| formula | symmetry | case | method | remark | static relative permittivity | experimental value |
|---|---|---|---|---|---|---|
| LaMo3B4O12 | R32 | - | r2SCAN+U and HSE06 | - | 12 | - |
| high-temperature barium germanate | - | - | r2SCAN meta-GGA | - | 11 | - |
| BVO4 | I4_1/amd | - | DFT (PBEsol) | doubtful | 25 | - |
| Ti4Tl2O9 | C2/m | - | r2SCAN meta-GGA | has imaginary modes | 38 | - |
| double perovskite NbLuCa2O6 | - | - | r2SCAN meta-GGA | - | 34 | - |
| sodium scandium diphosphate | P2_1/c | - | r2SCAN meta-GGA | - | 8 | - |
| SrLi2I4 | C2/m | - | r2SCAN meta-GGA | - | 6 | - |
| CaSi2B2O8 | Pnma | - | HSE06+D3 | - | 7 | static permittivity 6.74 (by parallel-plate capacitance, on a single crystal) |
| BaSF6 | C2 | - | DFT (PBEsol) | - | 13 | - |
| Rb2CaMgF6 | Fm-3m | - | r2SCAN meta-GGA | - | 7 | - |
| ZrK3NaSe4 | P-43m | same cell size and shape as NaAg3ZrSe4 | r2SCAN meta-GGA | - | 7 | - |
| In3ZnAsSe4 | P1 | - | r2SCAN and r2SCAN+rVV10 | - | 11 | - |